At the r²SCAN+rVV10, harmonic level, AcSBr in R-3m shows a ratio of the lowest phonon gap's upper edge to its lower (1 if there is no gap) by r2SCAN of 1.37, a zero-point energy by r2SCAN of 24.9 meV per atom and a vibrational entropy at 298 K by r2SCAN of 121.5 J/(mol K).

At the r²SCAN, harmonic level, K2AlH5 in P4/mmm, No. 123 shows a ratio of the lowest phonon gap's upper edge to its lower (1 if there is no gap) by r2SCAN of 1.23, a zero-point energy by r2SCAN of 124.5 meV per atom, a vibrational entropy at 298 K by r2SCAN of 124.0 J/(mol K) and a harmonic heat capacity at 298 K by r2SCAN of 104.0 J/(mol K).

According to r²SCAN+rVV10, harmonic, Na5AuSb2 in R-3m has a ratio of the lowest phonon gap's upper edge to its lower (1 if there is no gap) by r2SCAN of 1.05, a zero-point energy by r2SCAN of 21.5 meV per atom, a vibrational entropy at 298 K by r2SCAN of 347.2 J/(mol K) and a harmonic heat capacity at 298 K by r2SCAN of 193.6 J/(mol K).

According to r²SCAN+rVV10, harmonic, Rb2ThBr6 in I4/m, No. 87 has a ratio of the lowest phonon gap's upper edge to its lower (1 if there is no gap) by r2SCAN of 1.56, a zero-point energy by r2SCAN of 15.5 meV per atom, a vibrational entropy at 298 K by r2SCAN of 481.5 J/(mol K) and a harmonic heat capacity at 298 K by r2SCAN of 220.5 J/(mol K).

According to r²SCAN+rVV10, harmonic, chalcopyrite zinc tin diarsenide (ZnSnAs2) (element: Sn) has a ratio of the lowest phonon gap's upper edge to its lower (1 if there is no gap) by r2SCAN of 1, a zero-point energy by r2SCAN of 29.6 meV per atom, a vibrational entropy at 298 K by r2SCAN of 143.2 J/(mol K), a mean frequency of Sn's vibrations by r2SCAN of 137 cm⁻¹, a mean force constant of Sn by r2SCAN of 170 N/m and a root-mean-square displacement of Sn along one axis at 0 K by r2SCAN of 0.0384 Å. When ZnSnAs2 (I-42d) is measured, the standard entropy is 163.7 J/(mol K).

At the r²SCAN, harmonic level, ZrZnAl2 in P4/mmm, No. 123 shows a ratio of the lowest phonon gap's upper edge to its lower (1 if there is no gap) by r2SCAN of 1, a zero-point energy by r2SCAN of 39.9 meV per atom and a vibrational entropy at 298 K by r2SCAN of 108.0 J/(mol K).

At the r²SCAN, harmonic level, SrZn2As2 in P-3m1, No. 164 (element: Sr) shows a ratio of the lowest phonon gap's upper edge to its lower (1 if there is no gap) by r2SCAN of 1, a zero-point energy by r2SCAN of 25.6 meV per atom, a vibrational entropy at 298 K by r2SCAN of 187.5 J/(mol K), a mean frequency of Sr's vibrations by r2SCAN of 116 cm⁻¹, a mean force constant of Sr by r2SCAN of 76 N/m and a root-mean-square displacement of Sr along one axis at 0 K by r2SCAN of 0.0428 Å.

According to r²SCAN, harmonic, B2 RhGa has a ratio of the lowest phonon gap's upper edge to its lower (1 if there is no gap) by r2SCAN of 1, a zero-point energy by r2SCAN of 29.9 meV per atom and a vibrational entropy at 298 K by r2SCAN of 66.6 J/(mol K).

According to r²SCAN, harmonic, beryllium arsenide (Be3As2) in I-42d, No. 122 has a ratio of the lowest phonon gap's upper edge to its lower (1 if there is no gap) by r2SCAN of 1.34, a zero-point energy by r2SCAN of 58.3 meV per atom and a vibrational entropy at 298 K by r2SCAN of 107.0 J/(mol K).

At the r²SCAN, harmonic level, RaIn2Po4 in I422, No. 97 shows a ratio of the lowest phonon gap's upper edge to its lower (1 if there is no gap) by r2SCAN of 1.24, a zero-point energy by r2SCAN of 14.1 meV per atom and a vibrational entropy at 298 K by r2SCAN of 385.0 J/(mol K).

At the r²SCAN+rVV10, harmonic level, NbBS in P-3m1, No. 164 shows a ratio of the lowest phonon gap's upper edge to its lower (1 if there is no gap) by r2SCAN of 1.23, a zero-point energy by r2SCAN of 69.7 meV per atom and a vibrational entropy at 298 K by r2SCAN of 51.0 J/(mol K).

At the r²SCAN, harmonic level, B2 LiTl (at: M) shows a ratio of the lowest phonon gap's upper edge to its lower (1 if there is no gap) by r2SCAN of 3.7, a zero-point energy by r2SCAN of 28.0 meV per atom, a vibrational entropy at 298 K by r2SCAN of 85.0 J/(mol K) and a lowest phonon at M (negative if imaginary) by r2SCAN of 33 cm⁻¹.

At the r²SCAN+rVV10, harmonic level, NaSnP in R3m, No. 160 shows a ratio of the lowest phonon gap's upper edge to its lower (1 if there is no gap) by r2SCAN of 1.38, a zero-point energy by r2SCAN of 30.3 meV per atom and a vibrational entropy at 298 K by r2SCAN of 109.2 J/(mol K).

According to r²SCAN, harmonic, lithium lanthanum orthosilicate (LiLaSiO4) in I-4, No. 82 has a ratio of the lowest phonon gap's upper edge to its lower (1 if there is no gap) by r2SCAN of 1.13, a zero-point energy by r2SCAN of 81.5 meV per atom and a vibrational entropy at 298 K by r2SCAN of 119.0 J/(mol K).

According to r²SCAN, harmonic, rock-salt aluminium nitride (AlN) has a ratio of the lowest phonon gap's upper edge to its lower (1 if there is no gap) by r2SCAN of 1, a top of the phonon spectrum by r2SCAN of 905 cm⁻¹, a lowest optical phonon at Γ (negative if imaginary) by r2SCAN of 466 cm⁻¹ and a harmonic heat capacity at 298 K by r2SCAN of 31.4 J/(mol K). Measurements on AlN (P63mc) find a heat capacity of 30.2 J/(mol K) (300 K, tabulated as constant-volume specific heat).

At the r²SCAN, harmonic level, Sr2PbTiO6 in P21/c, No. 14 shows a ratio of the lowest phonon gap's upper edge to its lower (1 if there is no gap) by r2SCAN of 1.22, a zero-point energy by r2SCAN of 53.8 meV per atom and a vibrational entropy at 298 K by r2SCAN of 238 J/(mol K).

According to r²SCAN, harmonic, BaGaSn in P-6m2, No. 187 has a ratio of the lowest phonon gap's upper edge to its lower (1 if there is no gap) by r2SCAN of 1.18, a zero-point energy by r2SCAN of 19.2 meV per atom and a vibrational entropy at 298 K by r2SCAN of 135.6 J/(mol K).

According to r²SCAN, harmonic, baria (BaO) in P63/mmc, No. 194 has a ratio of the lowest phonon gap's upper edge to its lower (1 if there is no gap) by r2SCAN of 1, a zero-point energy by r2SCAN of 32.6 meV per atom and a vibrational entropy at 298 K by r2SCAN of 69.6 J/(mol K). Experimentally, BaO (cubic, Fm-3m) has a standard entropy of 72.1 J/(mol K) (298 K).

At the r²SCAN+rVV10, harmonic level, LiAlSn2As4 in I-4 shows a ratio of the lowest phonon gap's upper edge to its lower (1 if there is no gap) by r2SCAN of 1.38, a zero-point energy by r2SCAN of 37.2 meV per atom and a vibrational entropy at 298 K by r2SCAN of 259.2 J/(mol K).

According to r²SCAN+rVV10, harmonic, TlCuS in P4/nmm, No. 129 (element: Cu) has a ratio of the lowest phonon gap's upper edge to its lower (1 if there is no gap) by r2SCAN of 1.25, a zero-point energy by r2SCAN of 20.9 meV per atom, a vibrational entropy at 298 K by r2SCAN of 143.4 J/(mol K), a harmonic heat capacity at 298 K by r2SCAN of 72.3 J/(mol K), a mean frequency of Cu's vibrations by r2SCAN of 87 cm⁻¹ and a root-mean-square displacement of Cu along one axis at 298 K by r2SCAN of 0.218 Å. Measurements on TlCuS (P4/nmm) find a standard entropy of 132.4 J/(mol K) (298 K, EMF of cells with a Cu+ solid electrolyte).

According to r²SCAN+rVV10, harmonic, PtGeSe in Pca21, No. 29 (element: Ge) has a ratio of the lowest phonon gap's upper edge to its lower (1 if there is no gap) by r2SCAN of 1.04, a zero-point energy by r2SCAN of 33.6 meV per atom, a vibrational entropy at 298 K by r2SCAN of 93.3 J/(mol K), a mean frequency of Ge's vibrations by r2SCAN of 209 cm⁻¹, a mean force constant of Ge by r2SCAN of 203 N/m and a root-mean-square displacement of Ge along one axis at 0 K by r2SCAN of 0.0359 Å.

At the r²SCAN, harmonic level, BaPtHI in R3m (element: Ba) shows a ratio of the lowest phonon gap's upper edge to its lower (1 if there is no gap) by r2SCAN of 1.2, a zero-point energy by r2SCAN of 63.7 meV per atom, a vibrational entropy at 298 K by r2SCAN of 171.6 J/(mol K), a mean frequency of Ba's vibrations by r2SCAN of 74 cm⁻¹, a mean force constant of Ba by r2SCAN of 55 N/m and a root-mean-square displacement of Ba along one axis at 0 K by r2SCAN of 0.0485 Å.

At the r²SCAN+rVV10, harmonic level, LuAgSe2 in P-3m1, No. 164 shows a ratio of the lowest phonon gap's upper edge to its lower (1 if there is no gap) by r2SCAN of 1.1, a zero-point energy by r2SCAN of 20.7 meV per atom and a vibrational entropy at 298 K by r2SCAN of 175.6 J/(mol K).

According to r²SCAN, harmonic, Cs2Li2ZrTe4 in C2/m, No. 12 has a ratio of the lowest phonon gap's upper edge to its lower (1 if there is no gap) by r2SCAN of 1.52, a zero-point energy by r2SCAN of 24.7 meV per atom and a vibrational entropy at 298 K by r2SCAN of 392.4 J/(mol K).

According to r²SCAN+rVV10, harmonic, KNaAl2Se4 in I422, No. 97 (element: Na) has a ratio of the lowest phonon gap's upper edge to its lower (1 if there is no gap) by r2SCAN of 1.37, a zero-point energy by r2SCAN of 32.2 meV per atom, a vibrational entropy at 298 K by r2SCAN of 288.0 J/(mol K), a mean frequency of Na's vibrations by r2SCAN of 83 cm⁻¹ and a mean force constant of Na by r2SCAN of 13 N/m.

According to r²SCAN, harmonic, delafossite copper indium oxide (CuInO2) in R-3m, No. 166 has a ratio of the lowest phonon gap's upper edge to its lower (1 if there is no gap) by r2SCAN of 1.11, a zero-point energy by r2SCAN of 57.9 meV per atom and a vibrational entropy at 298 K by r2SCAN of 95.6 J/(mol K).

At the r²SCAN, harmonic level, purple plague (AuAl2) in Fm-3m (element: Al) shows a ratio of the lowest phonon gap's upper edge to its lower (1 if there is no gap) by r2SCAN of 1.68, a zero-point energy by r2SCAN of 37.9 meV per atom, a vibrational entropy at 298 K by r2SCAN of 89.1 J/(mol K), a mean frequency of Al's vibrations by r2SCAN of 254 cm⁻¹, a mean force constant of Al by r2SCAN of 106 N/m and a root-mean-square displacement of Al along one axis at 0 K by r2SCAN of 0.052 Å.

According to r²SCAN, harmonic, KNaHgTe2 in I-4m2, No. 119 (element: K) has a ratio of the lowest phonon gap's upper edge to its lower (1 if there is no gap) by r2SCAN of 1.79, a zero-point energy by r2SCAN of 17.0 meV per atom, a vibrational entropy at 298 K by r2SCAN of 252.5 J/(mol K), a mean frequency of K's vibrations by r2SCAN of 64 cm⁻¹ and a mean force constant of K by r2SCAN of 10 N/m.

At the r²SCAN+rVV10, harmonic level, 1T-Sc2CCl2 shows a ratio of the lowest phonon gap's upper edge to its lower (1 if there is no gap) by r2SCAN of 1, a zero-point energy by r2SCAN of 52.0 meV per atom, a vibrational entropy at 298 K by r2SCAN of 111.5 J/(mol K) and a harmonic heat capacity at 298 K by r2SCAN of 105.5 J/(mol K).

At the r²SCAN+rVV10, harmonic level, Cs2SnI6 in Fm-3m (element: Cs) shows a ratio of the lowest phonon gap's upper edge to its lower (1 if there is no gap) by r2SCAN of 1.16, a zero-point energy by r2SCAN of 12.9 meV per atom, a vibrational entropy at 298 K by r2SCAN of 511.2 J/(mol K), a mean frequency of Cs's vibrations by r2SCAN of 43 cm⁻¹, a mean force constant of Cs by r2SCAN of 15 N/m and a root-mean-square displacement of Cs along one axis at 0 K by r2SCAN of 0.0564 Å.

At the r²SCAN, harmonic level, lithium aluminum tetrabromide (LiAlBr4) in Cmcm, No. 63 shows a ratio of the lowest phonon gap's upper edge to its lower (1 if there is no gap) by r2SCAN of 1.21, a zero-point energy by r2SCAN of 28.0 meV per atom, a vibrational entropy at 298 K by r2SCAN of 249.0 J/(mol K) and a harmonic heat capacity at 298 K by r2SCAN of 139.8 J/(mol K).

According to r²SCAN, harmonic, thorium monoselenide (ThSe) in Pm-3m, No. 221 has a ratio of the lowest phonon gap's upper edge to its lower (1 if there is no gap) by r2SCAN of 1, a zero-point energy by r2SCAN of 21.6 meV per atom and a vibrational entropy at 298 K by r2SCAN of 81.4 J/(mol K).